[DFT-r2SCAN] Mo4Cu3 (Fmmm), +2.4% uniaxial strain along [001]: computed band gap = 0.00 eV
[DFT-HSE06] Ba2Zn2GeSi (P4mm): computed band gap = 0.00 eV
[TASK] (H3O)8NiSn3Cl24·32H2O (P-1): computed band gap = 1.33 eV
[DFT (LDA)] rhombohedral YSc5AlN7 (R3m, no. 160), -3% [1-100] uniaxial strain, lateral dimensions fixed: computed band gap = 0.00 eV
[DFT-HSE06] cubic Sc3SeS3 (I4132, no. 214): computed band gap = 0.00 eV
[revPBE0] hexagonal Lu2CN2O2 (P63/mmc, no. 194): computed band gap = 6.05 eV
[DFT-HSE06] monoclinic ordered YSc0.5In0.5N2 (C2, no. 5): computed band gap = 1.85 eV
[DFT-HSE06] monoclinic Sc(SO4)(OH) (C2/c, no. 15): computed band gap = 6.67 eV
[DFT-r2SCAN] monoclinic Al7N2P2As3 (Cm, no. 8), cell parameters taken from Ga7N2P2As3: computed band gap = 1.35 eV
[AM05] orthorhombic MgPd5 (Cmmm, no. 65), +2.4% isotropic strain within the (001) plane: computed band gap = 0.00 eV
[SCAN] cubic PtRh3Al4 (Im-3m, no. 229): computed band gap = 0.00 eV
[r2SCAN+rVV10] trigonal Ba2SrS3 (P-3m1, no. 164): computed band gap = 2.54 eV
[DFT-HSE06] NiRhO4 (P2/m): computed band gap = 0.00 eV
[DFT-r2SCAN] G-phase Zr6Co16Si7: computed band gap = 0.00 eV
[DFT-HSE06] rhombohedral Pa4AmO10 (R-3m, no. 166): computed band gap = 0.00 eV
[PBEsol+DMFT] orthorhombic NiIr3Co4 (C222, no. 21): computed band gap = 0.00 eV
[DFT-HSE06] trigonal Al6N5P (P31m, no. 157), +1.2% isotropic strain within the (0001) plane: computed band gap = 4.27 eV
[AM05] orthorhombic Ba2Au (Cmce, no. 64) (remark: doubtful: it relaxed to a cell whose proportions differ from the given one's by over 8%): computed band gap = 0.00 eV
[DFT-r2SCAN] hexagonal YbIr3B2 (P6/mmm, no. 191): computed band gap = 0.00 eV
[WC] cubic LiCu3TiTe4 (P-43m, no. 215): computed band gap = 0.99 eV [experiment: band gap = 1.34 eV (powder, diffuse reflectance)]
[DFT-HSE06] cubic NiPt(CN)6 (Fm-3m, no. 225): computed band gap = 6.11 eV
[DFT-r2SCAN] MnNi6Zn (P4/mmm): computed band gap = 0.00 eV
[DFT-HSE06] Chevrel phase NpMo6Se8 (R-3, no. 148): computed band gap = 0.00 eV
[DFT-HSE06] CaSn2Bi (P4/mmm): computed band gap = 0.00 eV